Computed values

- NaBe2B (space group No. 225): r²SCAN density 2.23 g/cm³, energy above competing phases 876 meV/atom, cohesive energy 2.88 eV/atom, states at Fermi level 0.06 per eV per atom
- TiMoN2 (space group Imm2), -2.4% biaxial strain in the (001) plane: r2SCAN+rVV10 (remark: doubtful: the gap is so narrow that the bands may be crossed or inverted) computed smallest direct gap 0.215 eV
- TlAgSe (space group No. 194): r2SCAN+rVV10 volume 25.6 Å³/atom; vs measured: TlAgSe (Pnma): volume = 25.11 Å³/atom (diffraction)
- ScWC2 (space group R-3m): r²SCAN energy of formation -0.48 eV/atom
- PtAuSe3 (space group No. 12): r2SCAN+rVV10 energy of formation -0.27 eV/atom
- Sr3Sc2O5Cl2 (space group No. 139): r²SCAN computed band gap 4.60 eV
- PbF4 (space group No. 139), neutral F-site vacancy (V_F) (1-fold site), 25-atom host supercell: r2SCAN+rVV10 net spin moment of the cell 1 μB, largest spin moment on one atom 0.266 μB
- Li4AlH3O2 (space group R-3m): the Bethe-Salpeter equation (on r2SCAN's bands) binding energy of the lowest singlet exciton by the Bethe-Salpeter equation 0.762 eV, height of the first bright exciton above the lowest singlet 0.000 meV, total oscillator strength of the first bright exciton 11.58 per nm³
- hcp Zn (space group No. 194), +2.4% uniaxial deformation along [11-20]: GGA-PBE density of states within about 0.2 eV of the Fermi level 0.224 states/eV per atom, mean Fermi velocity 12.96 10⁵ m/s
- TaNb (space group No. 221): PET-OMat-S (machine-learned potential) (remark: without LO-TO splitting) top optical phonon 191 cm-1
- InGaP2 (space group No. 156), +1.2% uniaxial deformation along [0001]: GFN1-xTB (tight binding) volume 24.3 Å³/atom
- CrNiAs (space group No. 62): GGA-PBE volume 13.4 Å³/atom; vs measured: CrNiAs (P-62m): volume = 13.09 Å³/atom (diffraction)
- Sr2IrNbO6 (space group R32): r²SCAN net moment 0.00 μB/atom
- InAlSiS4 (space group I222): HSE computed least direct gap 3.55 eV
- cubic SrF2, under biaxial strain of -3.6% in the (001) plane: GGA-PBEsol density 4.548 g/cm³, mean distance to the nearest neighbour 2.463 Å, shortest distance from Sr to its first shell of neighbours 2.463 Å, longest distance from Sr to its first shell of neighbours 2.463 Å, strain normal to the (001) plane 2.915 %; vs measured: unstrained SrF2 (Fm-3m): density = 4.24 g/cm³ (theoretical full density)
- β-GaS (space group No. 194), free-standing 2D crystal, 3L: MACE-MPA-0+D3(BJ) (machine-learned potential) cleavage energy 0.33 J/m2